DFT results

ordered In0.25Ga0.75N in Cm, #8
functional: G₀W₀@r2SCAN
calculated band gap by G0W0: 2.35 eV
experimental value: In0.25Ga0.75N (alloy, P63mc): band gap = 2.55 eV (film, 105 nm, 295 K, optical transmission)

palmierite-type Sr3V2O8
functional: G₀W₀@r2SCAN
calculated band gap by G0W0: 6.16 eV
experimental value: band gap = 3.75 eV (powder, UV-vis diffuse reflectance)

SrSiN2 in P2_1/c, #14
functional: G₀W₀@r2SCAN
calculated band gap by G0W0: 4.58 eV
experimental value: band gap = 4.2 eV (powder, diffuse reflectance)

Ba(BF4)F in Pmn2_1, #31
functional: G₀W₀@r2SCAN
calculated band gap by G0W0: 12.36 eV

Ba2TmNbO6 in Fm-3m
functional: G₀W₀@r2SCAN
remark: 4f levels left out
calculated band gap by G0W0: 4.98 eV